Simulation summary

tetragonal Ca2ZnGa4Al3 (space group P-4m2) / r2SCAN meta-GGA / formation enthalpy: -0.38 eV per atom
tetragonal YMn2Ga5 (space group I4/mmm) / r2SCAN meta-GGA / formation enthalpy: -0.37 eV per atom
tetragonal NbPt5Cu2 (space group I4/mmm) / MS-PBEl (remark: doubtful: it includes the strain energy of another functional's geometry) / formation enthalpy: -0.45 eV per atom
cubic Laves phase ZrMo2 / BEEF-vdW, with its ensemble's spread / formation enthalpy: -0.13 eV per atom; vs measured: formation enthalpy -17.4 kJ/mol (powder, high-temperature direct synthesis calorimetry)
triclinic Mo3(P2O7)2 (space group P-1) / r2SCAN+U / formation enthalpy: -2.27 eV per atom
orthorhombic TaMoCN (space group Pmm2) / HSE06 hybrid DFT (remark: doubtful: it includes the strain energy of another functional's geometry) / formation enthalpy: -0.72 eV per atom
monoclinic Fr3(HSeO4)(SeO4) (space group Cm) / r2SCAN meta-GGA / formation enthalpy: -1.35 eV per atom
CuSe (space group Pbca) / r2SCAN+rVV10 / formation enthalpy: -0.09 eV per atom; vs measured: CuSe (hexagonal, P63/mmc): formation enthalpy -40 kJ/mol
monoclinic Bi3SbTe6 (space group Cm) / vdW-DF2 / formation enthalpy: -0.19 eV per atom
tetragonal V4MoIr5 (space group P4/mmm) / TM (remark: doubtful: it includes the strain energy of another functional's geometry) / formation enthalpy: -0.45 eV per atom
tetragonal MgPb2ZnTe4 (space group I-4) / PET-OMat-S (machine-learned potential) / formation enthalpy: -0.43 eV per atom
orthorhombic W3B2 (space group Immm) / r2SCAN meta-GGA / formation enthalpy: -0.20 eV per atom
tetragonal Mg2HfIn (space group P4/mmm) / r2SCAN meta-GGA / formation enthalpy: -0.14 eV per atom
hexagonal CaRh6Si3As (space group P-6m2) / r2SCAN meta-GGA / formation enthalpy: -0.86 eV per atom
cubic Hf3Ge (space group Pm-3m) / mBEEF / formation enthalpy: -0.32 eV per atom
K5OBrCl2 (space group Immm) / r2SCAN+rVV10 / formation enthalpy: -1.84 eV per atom
orthorhombic Sc2HfSe4 (space group Cmmm) / r2SCAN meta-GGA / formation enthalpy: -1.77 eV per atom
cubic CuInC4N4 (space group P-43m) / DFT (PBEsol) / formation enthalpy: 0.46 eV per atom
eta-TiNi3 (space group P63/mmc) / MS2 / formation enthalpy: -0.45 eV per atom; vs measured: formation enthalpy -140.3 kJ/mol
cubic NaLiSe (space group F-43m) / DFT (PBEsol) / formation enthalpy: -1.09 eV per atom
Ge3Sn (space group R3m) / PET-OMAD-S (machine-learned potential) / formation enthalpy: 0.05 eV per atom
PdGeTe4 (space group P2/m) / vdW-DF-cx / formation enthalpy: -0.11 eV per atom
CaIrCuSi2 (space group I-4m2) / MACE-MPA-0 (machine-learned potential) / formation enthalpy: -0.61 eV per atom
Mn2AuC (space group P63/mmc) / r2SCAN meta-GGA / formation enthalpy: -0.11 eV per atom